Task: estimate the DFT (r2SCAN) result for Cs4Ag3F10 in I4/mmm.
Answer: E_above_hull 12 meV atom⁻¹, cohesive energy 3.36 eV atom⁻¹, D(EF) 0.23 per eV per atom, bare Sommerfeld coefficient 9.2 mJ/(mol K²) and volumetric mass density 5.46 g/cm³

Task: estimate the r2SCAN+rVV10 result for ReAg₃I₂Cl₆ in C2/m, no. 12.
Answer: E_above_hull 11 meV atom⁻¹, cohesive energy 3.01 eV atom⁻¹, D(EF) 0.33 per eV per atom, bare Sommerfeld coefficient 9.4 mJ/(mol K²), volumetric mass density 5.27 g/cm³ and formation enthalpy with spin-orbit coupling -0.645 eV atom⁻¹

Q: What does DFT (r2SCAN) give for Mo₂Sc₄Si₃C₃ in C2/c, no. 15?
A: The E_above_hull is 11 meV atom⁻¹, the cohesive energy is 6.01 eV atom⁻¹, the D(EF) is 0.26 per eV per atom, the bare Sommerfeld coefficient is 7.3 mJ/(mol K²) and the volumetric mass density is 4.66 g/cm³.

Q: What does DFT (r2SCAN) give for La2IrS5 in Pbam?
A: The E_above_hull is 104 meV atom⁻¹, the cohesive energy is 5.38 eV atom⁻¹, the D(EF) is 0.41 per eV per atom, the bare Sommerfeld coefficient is 7.76 mJ/(mol K²), the volumetric mass density is 6.11 g/cm³ and the formation enthalpy with spin-orbit coupling is -1.671 eV atom⁻¹.

Q: What does DFT (r2SCAN) give for Cu₃RhNi in Cc, no. 9?
A: The E_above_hull is 47 meV atom⁻¹, the cohesive energy is 4.31 eV atom⁻¹, the D(EF) is 0.72 per eV per atom, the bare Sommerfeld coefficient is 8.50 mJ/(mol K²) and the volumetric mass density is 9.90 g/cm³.

Q: What does DFT (r2SCAN) give for FeMnNbTa in F4̄3m, no. 216?
A: The E_above_hull is 87 meV atom⁻¹, the cohesive energy is 5.57 eV atom⁻¹, the D(EF) is 0.55 per eV per atom, the bare Sommerfeld coefficient is 5.24 mJ/(mol K²), the volumetric mass density is 11.18 g/cm³ and the formation enthalpy with spin-orbit coupling is -0.008 eV atom⁻¹.

Task: estimate the DFT (r2SCAN) result for Zr2FePdCu2In2 in P-4m2.
Answer: E_above_hull 54 meV atom⁻¹, cohesive energy 4.44 eV atom⁻¹, D(EF) 0.48 per eV per atom, bare Sommerfeld coefficient 9.12 mJ/(mol K²) and volumetric mass density 8.70 g/cm³

Q: What does r2SCAN+rVV10 give for ScBa₅Se₆ in C2/m, no. 12?
A: The E_above_hull is 88 meV atom⁻¹, the cohesive energy is 4.85 eV atom⁻¹, the D(EF) is 0.27 per eV per atom, the bare Sommerfeld coefficient is 7.6 mJ/(mol K²) and the volumetric mass density is 5.12 g/cm³.

Q: What does DFT (r2SCAN) give for Zn₂Au₂Ca in I4/mmm, no. 139?
A: The E_above_hull is 0.0 meV atom⁻¹, the cohesive energy is 2.92 eV atom⁻¹, the D(EF) is 0.39 per eV per atom, the bare Sommerfeld coefficient is 4.60 mJ/(mol K²), the volumetric mass density is 9.43 g/cm³ and the formation enthalpy with spin-orbit coupling is -0.563 eV atom⁻¹.

Q: What does DFT (r2SCAN) give for Ga₆Ag in P4/mmm, no. 123?
A: The E_above_hull is 111 meV atom⁻¹, the cohesive energy is 2.74 eV atom⁻¹, the D(EF) is 0.33 per eV per atom, the bare Sommerfeld coefficient is 5.39 mJ/(mol K²) and the volumetric mass density is 6.87 g/cm³.

Task: estimate the DFT (r2SCAN) result for Cu₃AsS₄ in P4̄3m, no. 215.
Answer: E_above_hull 37 meV atom⁻¹, cohesive energy 3.57 eV atom⁻¹, D(EF) 0.24 per eV per atom, bare Sommerfeld coefficient 4.56 mJ/(mol K²) and volumetric mass density 4.50 g/cm³
Measurements on Cu3AsS4 (enargite, Pmn21) find a density of 4.45 g/cm³.

Task: estimate the DFT (r2SCAN) result for Zn₃VHf₄ in P4/mmm, no. 123.
Answer: E_above_hull 0.0 meV atom⁻¹, cohesive energy 4.52 eV atom⁻¹, D(EF) 0.30 per eV per atom, bare Sommerfeld coefficient 5.76 mJ/(mol K²), volumetric mass density 11.11 g/cm³ and formation enthalpy with spin-orbit coupling -0.205 eV atom⁻¹

Task: estimate the DFT (r2SCAN) result for Ga₃Au₂Ca in C2/m, no. 12.
Answer: E_above_hull 47 meV atom⁻¹, cohesive energy 3.39 eV atom⁻¹, D(EF) 0.34 per eV per atom, bare Sommerfeld coefficient 4.86 mJ/(mol K²), volumetric mass density 9.11 g/cm³ and formation enthalpy with spin-orbit coupling -0.501 eV atom⁻¹

Task: estimate the DFT (r2SCAN) result for Ga₄Ir₂RuSr in R3̄m, no. 166.
Answer: E_above_hull 68 meV atom⁻¹, cohesive energy 4.73 eV atom⁻¹, D(EF) 0.38 per eV per atom, bare Sommerfeld coefficient 7.12 mJ/(mol K²), volumetric mass density 10.01 g/cm³ and formation enthalpy with spin-orbit coupling -0.509 eV atom⁻¹

Q: What does r2SCAN+rVV10 give for VNi₂TeSe₂ in P2₁/m, no. 11?
A: The E_above_hull is 77 meV atom⁻¹, the cohesive energy is 4.26 eV atom⁻¹, the D(EF) is 0.44 per eV per atom, the bare Sommerfeld coefficient is 6.30 mJ/(mol K²), the volumetric mass density is 6.44 g/cm³ and the formation enthalpy with spin-orbit coupling is -0.482 eV atom⁻¹.

Task: estimate the r2SCAN+rVV10 result for Pt₂La₂Te in I4/mmm, no. 139.
Answer: E_above_hull 116 meV atom⁻¹, cohesive energy 5.95 eV atom⁻¹, D(EF) 0.49 per eV per atom, bare Sommerfeld coefficient 5.80 mJ/(mol K²), volumetric mass density 10.03 g/cm³ and formation enthalpy with spin-orbit coupling -1.282 eV atom⁻¹

Task: estimate the DFT (r2SCAN) result for Pd₃MgK₂F₁₂ in C2/m, no. 12.
Answer: E_above_hull 73 meV atom⁻¹, cohesive energy 3.66 eV atom⁻¹, D(EF) 0.06 per eV per atom, bare Sommerfeld coefficient 2.5 mJ/(mol K²) and volumetric mass density 3.59 g/cm³

Q: What does DFT (r2SCAN) give for Nb₂Se₃ in P2₁/m, no. 11?
A: The E_above_hull is 38 meV atom⁻¹, the cohesive energy is 5.09 eV atom⁻¹, the D(EF) is 0.40 per eV per atom, the bare Sommerfeld coefficient is 4.70 mJ/(mol K²) and the volumetric mass density is 6.80 g/cm³.
Experiment gives it a Sommerfeld coefficient of 9.95 mJ/(mol K²) (by relaxation calorimetry, on a flux-grown single crystal) and a density of 7.012 g/cm³ (Mo2S3 type, X-ray density, X-ray diffraction).

Task: estimate the DFT (r2SCAN) result for Mg₉CaSr₂ in R3̄m, no. 166.
Answer: E_above_hull 35 meV atom⁻¹, cohesive energy 1.82 eV atom⁻¹, D(EF) 0.66 per eV per atom, bare Sommerfeld coefficient 18.6 mJ/(mol K²) and volumetric mass density 2.07 g/cm³

Q: What does DFT (r2SCAN) give for GaV₅Si₂ in I4/mcm, no. 140?
A: The E_above_hull is 37 meV atom⁻¹, the cohesive energy is 4.92 eV atom⁻¹, the D(EF) is 0.40 per eV per atom, the bare Sommerfeld coefficient is 7.52 mJ/(mol K²) and the volumetric mass density is 5.94 g/cm³.

Q: What does DFT (r2SCAN) give for AlCu₄La₂Si₃ in P4̄m2, no. 115?
A: The E_above_hull is 23 meV atom⁻¹, the cohesive energy is 4.67 eV atom⁻¹, the D(EF) is 0.35 per eV per atom, the bare Sommerfeld coefficient is 8.1 mJ/(mol K²) and the volumetric mass density is 6.17 g/cm³.

Q: What does DFT (r2SCAN) give for AuRhV in Cmcm, no. 63?
A: The E_above_hull is 74 meV atom⁻¹, the cohesive energy is 4.74 eV atom⁻¹, the D(EF) is 0.60 per eV per atom, the bare Sommerfeld coefficient is 4.26 mJ/(mol K²), the volumetric mass density is 12.95 g/cm³ and the formation enthalpy with spin-orbit coupling is -0.232 eV atom⁻¹.

Q: What does DFT (r2SCAN) give for GaZn₃Ir₂ in C2/c, no. 15?
A: The E_above_hull is 100 meV atom⁻¹, the cohesive energy is 3.85 eV atom⁻¹, the D(EF) is 0.37 per eV per atom, the bare Sommerfeld coefficient is 5.28 mJ/(mol K²), the volumetric mass density is 11.03 g/cm³ and the formation enthalpy with spin-orbit coupling is -0.259 eV atom⁻¹.

Task: estimate the r2SCAN+rVV10 result for La₈Te₄SeS₃ in R3̄m, no. 166.
Answer: E_above_hull 4 meV atom⁻¹, cohesive energy 5.61 eV atom⁻¹, D(EF) 0.32 per eV per atom, bare Sommerfeld coefficient 12.0 mJ/(mol K²), volumetric mass density 6.27 g/cm³ and formation enthalpy with spin-orbit coupling -2.123 eV atom⁻¹

Q: What does DFT (r2SCAN) give for Cu₅Ni₅Sr₂ in Pmmm, no. 47?
A: The E_above_hull is 43 meV atom⁻¹, the cohesive energy is 3.86 eV atom⁻¹, the D(EF) is 0.60 per eV per atom, the bare Sommerfeld coefficient is 17.0 mJ/(mol K²) and the volumetric mass density is 7.39 g/cm³.

Task: estimate the DFT (r2SCAN) result for ZnRh₂Cr in Fm3̄m, no. 225.
Answer: E_above_hull 0.0 meV atom⁻¹, cohesive energy 4.28 eV atom⁻¹, D(EF) 0.37 per eV per atom, bare Sommerfeld coefficient 3.44 mJ/(mol K²) and volumetric mass density 10.02 g/cm³

Q: What does DFT (r2SCAN) give for Al₂GaSr₆ in Immm, no. 71?
A: The E_above_hull is 86 meV atom⁻¹, the cohesive energy is 2.45 eV atom⁻¹, the D(EF) is 0.73 per eV per atom, the bare Sommerfeld coefficient is 15.57 mJ/(mol K²) and the volumetric mass density is 3.12 g/cm³.

Q: What does DFT (r2SCAN) give for Sn₂CuPdBa in P4/nmm, no. 129?
A: The E_above_hull is 48 meV atom⁻¹, the cohesive energy is 3.86 eV atom⁻¹, the D(EF) is 0.49 per eV per atom, the bare Sommerfeld coefficient is 5.80 mJ/(mol K²), the volumetric mass density is 7.53 g/cm³ and the formation enthalpy with spin-orbit coupling is -0.548 eV atom⁻¹.

Task: estimate the DFT (r2SCAN) result for Ir₂GeSb in Pmc2₁, no. 26.
Answer: E_above_hull 42 meV atom⁻¹, cohesive energy 5.46 eV atom⁻¹, D(EF) 0.15 per eV per atom, bare Sommerfeld coefficient 1.40 mJ/(mol K²), volumetric mass density 13.79 g/cm³ and formation enthalpy with spin-orbit coupling -0.255 eV atom⁻¹

Q: What does DFT (r2SCAN) give for Al₄CuPdCa₂ in Amm2, no. 38?
A: The E_above_hull is 0.0 meV atom⁻¹, the cohesive energy is 3.85 eV atom⁻¹, the D(EF) is 0.37 per eV per atom, the bare Sommerfeld coefficient is 7.04 mJ/(mol K²) and the volumetric mass density is 3.80 g/cm³.

Task: estimate the DFT (r2SCAN) result for SnZn₅Ag₇ in Imm2, no. 44.
Answer: E_above_hull 46 meV atom⁻¹, cohesive energy 2.36 eV atom⁻¹, D(EF) 0.27 per eV per atom, bare Sommerfeld coefficient 8.2 mJ/(mol K²), volumetric mass density 9.05 g/cm³ and formation enthalpy with spin-orbit coupling 0.007 eV atom⁻¹

Q: What does r2SCAN+U+rVV10 give for Cr₂SrRb₃Cl₉ in P3̄m1, no. 164?
A: The E_above_hull is 54 meV atom⁻¹, the D(EF) is 0.06 per eV per atom, the bare Sommerfeld coefficient is 2.2 mJ/(mol K²) and the volumetric mass density is 3.09 g/cm³.